Simulation summary

Formula, Space group, measured, Method, Isotropic modulus of rigidity [GPa], E_iso [GPa], Isotropic Poisson's ratio, c11 [GPa], c12 [GPa], c13 [GPa]
monazite NdPO₄, -, "shear modulus 61 GPa (polycrystal), Young's modulus 157 GPa (polycrystal)", r2SCAN+rVV10, 64.8, 167, 0.289, 284, 74.3, 76.8
gamma-CuI, "F-43m, no. 216", "C11 45.1 GPa (sphalerite), C12 30.7 GPa (sphalerite)", revPBE, 14.4, 37.7, 0.309, 44.2, 27.3, 27.3
trippkeite (CuAs₂O₄), -, -, optB86b-vdW, 12.1, 32.5, 0.344, 34.9, 30.0, 18.7
alpha-AlO₂H, -, "shear modulus 117.2 GPa (by Brillouin spectroscopy, on a single crystal)", RPBE, 100, 237, 0.180, 263, 84.4, 47.1
cubic perovskite NiKF₃, -, "shear modulus 45.6 GPa (perovskite, 298 K, Hill average of measured single-crystal constants, ultrasonic pulse), Poisson's ratio 0.273 (perovskite, 298 K, Hill average of measured single-crystal constants, ultrasonic pulse)", DFT-r2SCAN, 45.6, 116, 0.275, 164, 46.7, 46.7
alpha-Sn, -, "C11 69 GPa (semiconducting form), C12 29 GPa (diamond); Sn (I41/amd): Young's modulus 50 GPa (293 K, annealed); Sn (beta (white tin), I41/amd): Poisson's ratio 0.33; Sn (tetragonal, I41/amd): shear modulus 18 GPa (298 K)", optB86b-vdW, 20.6, 52.4, 0.275, 57.9, 29.3, 29.3
zircon-type CrYO₄, -, -, RPBE, 42.7, 114, 0.329, 177, 47.1, 78.3
MnAl2O4 spinel, Fd-3m, "shear modulus 88.7 GPa (single crystal, Brillouin scattering), C11 271.3 GPa (single crystal, Brillouin scattering), C12 164.8 GPa (single crystal, Brillouin scattering)", PBE0, 85.7, 225, 0.313, 276, 164, 164
rhombohedral B₄C, -, "shear modulus 184 GPa (B4C type), Young's modulus 445 GPa (298 K, average of two sources), Poisson's ratio 0.162 (ceramic)", LAK, 198, 461, 0.167, 531, 99.0, 64.3